Compound  Symmetry  Method  Result  measured
V$_{3}$K$_{2}$O$_{8}$ fresnoite  -  DFT-HSE06  maximum absolute site-projected moment within V spheres 0.68 μB  ordered moment = 0.72 μB (single crystal, for V, 1.6 K, single-crystal neutron diffraction)
Mn$_{2}$SO$_{5}$H$_{2}$  Pnma  DFT-HSE06  maximum absolute site-projected moment within Mn spheres 4.26 μB  -
Sr2YUO6  P21/c  DFT-HSE06  maximum absolute site-projected moment within U spheres 0.88 μB  -
Mo$_{3}$PaCs$_{2}$O$_{12}$  R$\bar{3}$m  DFT-HSE06  maximum absolute site-projected moment within Mo spheres 0.18 μB  -
iron gallium fluoride FeGaF5  C2/m  DFT-HSE06  maximum absolute site-projected moment within Fe spheres 3.41 μB  -
Zn$_{3}$MgRb$_{2}$F$_{12}$  R$\bar{3}$m  DFT-HSE06  maximum absolute site-projected moment within Zn spheres 0.20 μB; maximum absolute site-projected moment within F spheres 0.14 μB  -
manganese sulfite  P2$_{1}$/c  DFT-HSE06  maximum absolute site-projected moment within Mn spheres 4.28 μB  -
Fe13O15  P-1  DFT-HSE06  maximum absolute site-projected moment within Fe spheres 4.00 μB; maximum absolute site-projected moment within O spheres 0.15 μB  -
UNa$_{5}$O$_{5}$  C2/m  DFT-HSE06  maximum absolute site-projected moment within U spheres 0.88 μB  -
NiRb$_{3}$Cs$_{3}$F$_{8}$  R$\bar{3}$m  DFT-HSE06  maximum absolute site-projected moment within Ni spheres 1.78 μB  -
Mn$_{3}$Co$_{2}$O$_{8}$  Pmn2$_{1}$  DFT-HSE06  maximum absolute site-projected moment within Mn spheres 2.60 μB; maximum absolute site-projected moment within Co spheres 2.59 μB  -
URa$_{2}$K$_{3}$O$_{6}$  C2/m  DFT-HSE06  maximum absolute site-projected moment within U spheres 0.89 μB  -
CrPbO$_{3}$  Pm$\bar{3}$m  DFT-HSE06  maximum absolute site-projected moment within Cr spheres 2.06 μB; maximum absolute site-projected moment within O spheres 0.13 μB  ordered moment = 2.1 μB (cubic perovskite, for Cr)
FeSbO4  I-4m2  DFT-HSE06  maximum absolute site-projected moment within Fe spheres 4.02 μB  -
CeK$_{2}$CsF$_{6}$  R3  DFT-HSE06  maximum absolute site-projected moment within Ce spheres 0.93 μB  -
IrPdAgO$_{6}$  P$\bar{3}$1c  DFT-HSE06  maximum absolute site-projected moment within Ir spheres 0.99 μB; maximum absolute site-projected moment within Ag spheres 0.26 μB; maximum absolute site-projected moment within O spheres 0.12 μB  -